Calculated properties

| formula | symmetry | case | functional | remark | result | expt. |
|---|---|---|---|---|---|---|
| Ba3Pd3Au2 | #63 | - | r²SCAN | - | bare plasma frequency ωpl 2.29 eV; rms electron group velocity at EF 3.58 ×10⁵ m/s; bulk resistivity × electron mean free path 35.8 ×10⁻¹⁶ Ω m²; lowest Drude plasma frequency 1.77 eV; largest principal plasma frequency 2.91 eV; resistivity–mean free path product along the best axis 23.5 ×10⁻¹⁶ Ω m² | - |
| BaRhIrCu | #160 | - | r²SCAN | - | formation energy per atom -0.17 eV atom⁻¹ | - |
| C10H18O3 | #2 | - | r2SCAN+rVV10 | - | elastic constant C24 1.3 GPa; elastic constant C25 0.1 GPa; elastic constant C26 -2.7 GPa; elastic constant C34 -0.1 GPa; elastic constant C35 3.2 GPa; elastic constant C36 -0.4 GPa | - |
| Mg2MoO4(SeO3) | #4 | - | r²SCAN | - | max. polar LO freq. 985 1/cm | - |
| rock-salt CaO | Fm-3m | -1.6% biaxial strain in the (111) plane | GGA-PBEsol | - | mean atomic volume 13.2 A^3/atom | unstrained CaO (Fm-3m): volume 13.95 Å³/atom (298 K, diffraction) |
| ZnSiSb2 | I-42d | - | r2SCAN+rVV10 | - | bulk modulus B0 60 GPa | - |
| 1L-BiOBr on a Mo(110) electrode | - | - | r2SCAN+rVV10 | - | unrelaxed separation energy per unit area 0.695 J/m²; vertical distance between the monolayer and the surface 2.581 Å; contact work function 4.797 eV; change in vacuum level upon adsorption of the 2D material -0.583 eV | - |
| NbGa3 | I4/mmm | - | r²SCAN | - | Im ε_inter at ħω = 3 eV 34; Im ε_inter at ħω = 5 eV 18 | - |
| Tl2Te2Se3 | #12 | - | r2SCAN+rVV10 | - | zz component of the Tl electric-field-gradient tensor in its principal axis system 7.83 ×10²¹ V/m²; η of the EFG at Tl 0.30; zz component of the Te electric-field-gradient tensor in its principal axis system 52.4 ×10²¹ V/m²; η of the EFG at Te 0.78 | - |
| SrAg2SiSeS3 | #1 | - | r²SCAN | - | Pugh's ductility index (B/G) 2.63; longitudinal wave speed cL 3.94 km/s; transverse sound velocity 1.98 km/s; average elastic wave velocity vm 2.22 km/s; Debye temperature 233 K; κph,min 0.55 W/mK | - |
| Rb2GdIrO6 | #225 | - | r²SCAN | - | Im ε_inter at ħω = 3 eV 1.2; Im ε_inter at ħω = 5 eV 0.25 | - |
| Fe2P3Se | #6 | - | r²SCAN | - | d ln M/d ln V 2.83; bulk modulus under hydrostatic loading 143 GPa | - |
| Sr2Pd3AlGe4 | #115 | - | r²SCAN | - | R(450 nm) 33 %; R(550 nm) 52 %; R(633 nm) 57 %; R(650 nm) 59 % | - |
| Sr4GeSi | #166 | - | r²SCAN | - | elastic constant C11 55.0 GPa; elastic constant C12 15.8 GPa; elastic constant C13 20.6 GPa; elastic constant C33 50.1 GPa; elastic constant C44 24.4 GPa; elastic constant C14 6.8 GPa | - |
| Pd3CuTe | #11 | - | r²SCAN | - | average partial charge on palladium by Bader partitioning -0.17 e; average partial charge on copper by Bader partitioning 0.22 e; average partial charge on tellurium by Bader partitioning 0.29 e | - |
| VNi15Al4 | #123 | - | r²SCAN | - | calculated band gap 0.00 eV | - |
| In6TeO12 | #148 | O_i, at the defect's most favorable μ limit | r2SCAN with HSE06 band edges | - | defect formation energy ΔHD,q (q = +1, EF = EV) 1.94 eV; defect formation energy ΔHD,q (q = 0, EF = EV) 3.16 eV; defect formation energy ΔHD,q (q = -1, EF = EV) 6.06 eV; defect formation energy ΔHD,q (q = -2, EF = EV) 8.47 eV | - |
| Ca2Pd5Zn5 | #47 | - | r²SCAN | - | orbital-resolved DOS at EF for Ca 3d (eV⁻¹ per Ca atom) 0.30; orbital-resolved DOS at EF for Pd 4d (eV⁻¹ per Pd atom) 0.14; orbital-resolved DOS at EF for Zn 3d (eV⁻¹ per Zn atom) 0.008 | - |
| W2Ir3B5 | Imm2 | - | r²SCAN | - | Fermi-level DOS including spin-orbit effects 0.28 per eV per atom; cohesive energy including spin-orbit coupling 6.89 eV atom⁻¹ | - |
| Sr8Bi4OF2 | #139 | - | r2SCAN+rVV10 | - | bandgap pressure coefficient αP -33.6 meV/GPa; calculated ∂Eg/∂(ln V) 1.46 eV; calculated volume deformation potential of the minimum direct band gap 1.46 eV; bulk modulus under hydrostatic loading 43.3 GPa | - |
| Cs2Hg2PdCl8 | #12 | - | r2SCAN+rVV10 | - | E_hull 0.0 meV/atom; atomization energy per atom 2.72 eV atom⁻¹; theoretical density 4.69 g/cc; heat of formation with spin-orbit effects included -1.333 eV atom⁻¹ | - |
| Pt5Cu4Zn | #123 | - | r²SCAN | - | modulus of elasticity in shear 66.4 GPa; E 180 GPa; negative ratio of transverse to axial strain 0.36; theoretical density 15.8 g/cc; bulk modulus under hydrostatic loading 210 GPa; universal elastic anisotropy (AU) 1.2 | - |
| CaTe | F-43m | - | r2SCAN+rVV10 | - | modulus of elasticity in shear 3.6 GPa; E 10.3 GPa | - |
| InAl2P2As | #119 | -3.6% [110] uniaxial strain | GGA-PBEsol | - | lowest optical phonon frequency at Γ (imaginary shown as negative) 74.74 1/cm; orientation-averaged phonon thermal conductivity at room temperature 24.54 W/mK; κL perpendicular to c at room temperature 27.91 W/mK; Tr(κL)/3 at room temperature with zero isotopic mass variance 24.60 W/mK | - |
| Ag2GaAlO4 | P-3m1 | temperature: 300, carriers: holes, doping: 19 | r²SCAN | - | AMSET peak σS² along the most favorable axis divided by σS² along the least favorable axis at equal p-type doping and 300 K 2.1; figure of merit zT at room temperature and optimal hole doping, using an assumed value of κl 1.04; valence-band deformation potential 3.7 eV; AMSET input high-frequency relative permittivity 5.4; total (electronic + ionic) dielectric constant passed to AMSET 10.3; polar phonon effective energy ħω_eff 60 meV | - |
| Zr5N2 | #2 | Ti_Zr (site 2 of 3), 1 out of 20 | r2SCAN+SOC | doubtful: it includes the strain energy of another functional's geometry | ΔE_sub 0.15 eV | - |
| Hf2CoAu | P21/m | (001) surface, 12.2 Å film | DFT-LDA | - | N(E) within ~0.2 eV of EF 0.606 states/eV per atom | - |
| BaRh3Ge6 | #63 | - | r²SCAN | - | optical dielectric constant (real part, 633 nm) 5.4; imaginary part of the dielectric function at 633 nm 16 | - |
| FeRhPd2 | #59 | - | r²SCAN | - | bare plasma frequency ωpl 4.76 eV; rms electron group velocity at EF 4.30 ×10⁵ m/s; bulk resistivity × electron mean free path 13.2 ×10⁻¹⁶ Ω m²; lowest Drude plasma frequency 4.65 eV; largest principal plasma frequency 4.84 eV; resistivity–mean free path product along the best axis 12.5 ×10⁻¹⁶ Ω m² | - |
| Sr2InTaO6 | #12 | holes | HSE06 with spin–orbit coupling | - | thermopower S with 1e+18 carriers/cm³ at room temperature 735 μV/K; thermopower S with 1e+19 carriers/cm³ at room temperature 538 μV/K; thermopower S with 1e+20 carriers/cm³ at room temperature 343 μV/K; thermopower S with 1e+21 carriers/cm³ at room temperature 166 μV/K | - |
| CaHfGe2O7 | #5 | electrons | r2SCAN with spin–orbit coupling | - | max. power factor/τ (T = 300 K) 2.8 ×10¹⁰ W/(m K² s); max. power factor/τ (T = 600 K) 7.6 ×10¹⁰ W/(m K² s); max. power factor/τ (T = 900 K) 13 ×10¹⁰ W/(m K² s) | - |
| amorphous Sn58Zn42 oxide | - | - | r2SCAN with HSE06's shift | a learned potential made the glass | refractive index at 633 nm 2.092 | - |